monoclinic ScAl3N4(010) [wurtzite (11-20)] covered by α-BiNbO4(010)
functional: r2SCAN+rVV10
work of separation: 1.60 J m-2
shortest distance across the interface: 1.89 Å
interface dipole (ID): -1.67 eV

Y5GeS4 (I4/m)
functional: r2SCAN
g(EF): 0.34 per eV per atom

rhombohedral CrVF6 (R-3, #148), on the lattice of CrMoF6
functional: PBEsol+DMFT
largest lasting magnetic moment of any d shell in the paramagnetic regime: 2.944 μ_B
max. instantaneous d moment: 3.018 μ_B

Heusler Ru2MnSb
functional: HSE06
calculated bandgap energy: 0.00 eV

monoclinic Pu(OH)2Cl (P2_1/m, #11)
functional: r2SCAN
me* along b: 2.7 m₀
me* along c: 12 m₀

tetragonal ordered Hg0.75Cd0.25S (I-42m, #121), Ho_{Hg}, site 4d at 0 0.5 0.25, in the growth that favours it most
functional: r2SCAN+rVV10 with HSE06 band edges
formation energy in the +1 charge state with the Fermi level at the valence band maximum: -0.03 eV
formation energy in the 0 charge state with the Fermi level at the valence band maximum: 0.79 eV

orthorhombic Sc8SnPb3N2 (Amm2, #38)
functional: HSE06
electronic DOS in a window of about ±0.4 eV centered on the Fermi energy: 0.541 states/eV per atom

hexagonal Ca2PtGe3 (P6/mmm, #191)
functional: r2SCAN
polarised reflectance contrast ΔR at 555 nm: 25 points

cubic TiCoNiCu (F-43m, #216)
functional: r2SCAN
magnetic moment: 0.00 μB per atom

monoclinic Cu2CdGeTe3S (Cm, #8), Sb_{Ge}
functional: r2SCAN+rVV10 with HSE06 band edges
number of unpaired electrons in the +1 charge state: 0.00
number of unpaired electrons in the 0 charge state: 1

hexagonal PrNi5 (P6/mmm, #191)
functional: revTPSS
remark: 4f moments left out
Ni spin moment: 0.40 μ_B

rhombohedral BaPtGa2 (11-20) (R-3m, #166), 8.6 Å film
functional: r2SCAN
electronic DOS in a window of about ±0.2 eV centered on the Fermi energy: 0.793 states/eV per atom

Sr2Ni3Ge5 (Ibam)
functional: r2SCAN
first-neighbor distance r(Ni–Ge): 2.40 Å
first-neighbor distance r(Sr–Ge): 3.04 Å

monoclinic CdSnSbAs (Cc, #9)
functional: r2SCAN with spin–orbit coupling
remark: The undoped crystal's own electrons and holes change the coefficient by 10 μV/K or more up to 10¹⁹ per cm³ at 300 K, up to 10¹⁹ at 600 K and up to 10²⁰ at 900 K, and the second set's often at heavier doping and lower temperature too. Those values, of which some even have their sign reversed, hang on the gap, and on giving electrons and holes the same relaxation time. r2SCAN usually makes a gap too narrow. HSE06 gives these bands a gap of 0.09 eV
300 K thermoelectric power (TEP) without doping: -74 μV/K
600 K thermoelectric power (TEP) without doping: -59 μV/K
900 K thermoelectric power (TEP) without doping: -58 μV/K

crystalline AgPt on top of Al2O3, interfacial oxygen 7 nm⁻²
functional: r2SCAN
remark: a learned potential made the glass
metal work function after separation from the dielectric: 5.591 eV
rigid work of separation: 1.945 J m-2

monticellite (CaMgSiO4) (Pnma, #62)
functional: rVV10
lattice constant a: 11.146 Å
cell length b: 6.413 Å
unit cell dimension c: 4.867 Å
measured: a = 11.105, b = 6.381, c = 4.821 Å (diffraction, on the paper's own axes)

monoclinic Ca2InSbAs (P2_1/m, #11)
functional: r2SCAN+rVV10
real relative permittivity (n² − k²) at 633 nm: 2.6
imaginary relative permittivity (2nk) at 633 nm: 7.2

Tl2CuSnS4 (I-4)
functional: HSE06
calculated minimum direct band gap: 1.24 eV
calculated fundamental gap including spin–orbit effects: 1.11 eV

tetragonal Rh4Pd5Si4 (I4/m, #87)
functional: r2SCAN
resistivity–mean free path product along the worst axis: 18.1 ×10⁻¹⁶ Ω m²

scheelite-type YAsO4 (I4_1/a, #88), at 300 K
functional: r2SCAN
cubic force at classical thermal amplitudes (% of harmonic): 14
four-phonon scattering as a percentage of all scattering of heat-carrying phonons: 3
100 × κC/(κP + κC): 3

cubic IrIn2 (Fm-3m, #225), on the lattice of IrPb2
functional: vdW-DF2
electronic DOS in a window of about ±0.2 eV centered on the Fermi energy: 0.670 states/eV per atom
average electron speed at the Fermi level: 6.082 10⁵ m/s
Voigt–Reuss–Hill shear modulus: 14.31 GPa
VRH-averaged elastic modulus E: 36.32 GPa
stiffness matrix element C11: 53.03 GPa
stiffness matrix element C12: 12.89 GPa

orthorhombic NaCdZn2F7 (Imma, #74)
functional: r2SCAN
calculated minimum direct band gap: 3.35 eV

trigonal Ba6RhPdIn (P312, #149)
functional: r2SCAN
N_5d(EF) of Ba in states/(eV·Ba atom): 0.43
N_4d(EF) of Rh in states/(eV·Rh atom): 0.054
N_4d(EF) of Pd in states/(eV·Pd atom): 0.022
N_5s(EF) of In in states/(eV·In atom): 0.039
N_5p(EF) of In in states/(eV·In atom): 0.60

PbTh2N2 (I4/mmm)
functional: r2SCAN
D(EF) with spin-orbit interaction: 0.26 per eV per atom